Computed values

compound, space group, system, method, "calculated direct gap Eg,dir [eV]", experimental value
RbCd4P2Sb, R-3m, on the lattice of RbCd4P2As, HSEsol+SOC, 0.172, -
Cd2AsI, I-42d, cell parameters taken from Cd2AsBr, PBEsol, 0.702, -
Cd2Zn3S2Se3, Imm2, "(100) surface, 6.0 Å film", HSE06, 2.525, -
Sr3Al2As3P, C2, -1.2% uniaxial strain along [100], r²SCANh, 2.065, -
Ba4N2Se, Cmcm, -, GW (G₀W₀@r²SCAN), 0.520, -
scandium gallium aluminum nitride (ScGaAl2N4), P2/m, -, DD-r²SCANH, 3.280, -
CdPO2F, P21/m, -, LDA, 1.495, -
radium strontium lead arsenide (RaSr2Pb6As6), P-31m, -, MS0, 0.527, -
C14H14B2N2O12Pt, P-1, at p = 4.5 GPa, r²SCAN+D3(BJ), 1.494, -
Rb5AuO2Te, P4/mmm, on the lattice of K5AuO2Te, PBEsol, 1.308, -
Zn5SeTe4, Imm2, -, r²SCAN0, 2.995, -
antifluorite Mg2Ge, -, (111) in-plane biaxial strain of +1%, r²SCAN, 1.532, unstrained Mg2Ge (Fm-3m): smallest direct gap = 1.64 eV
F, Cmce, at p = 2 GPa, B3LYP, 6.432, -
tetragonal HfO2, -, -, HISS, 7.233, "HfO2 (monoclinic, P21/c): smallest direct gap = 5.61 eV (powder, 300 K, diffuse reflectance)"
MgH12TeO9, R3, -, DD-RSH-CAM, 7.808, -
Li3YSc2S3Te3, P31m, (10-10) in-plane biaxial strain of -0.8%, PBEsol, 1.441, -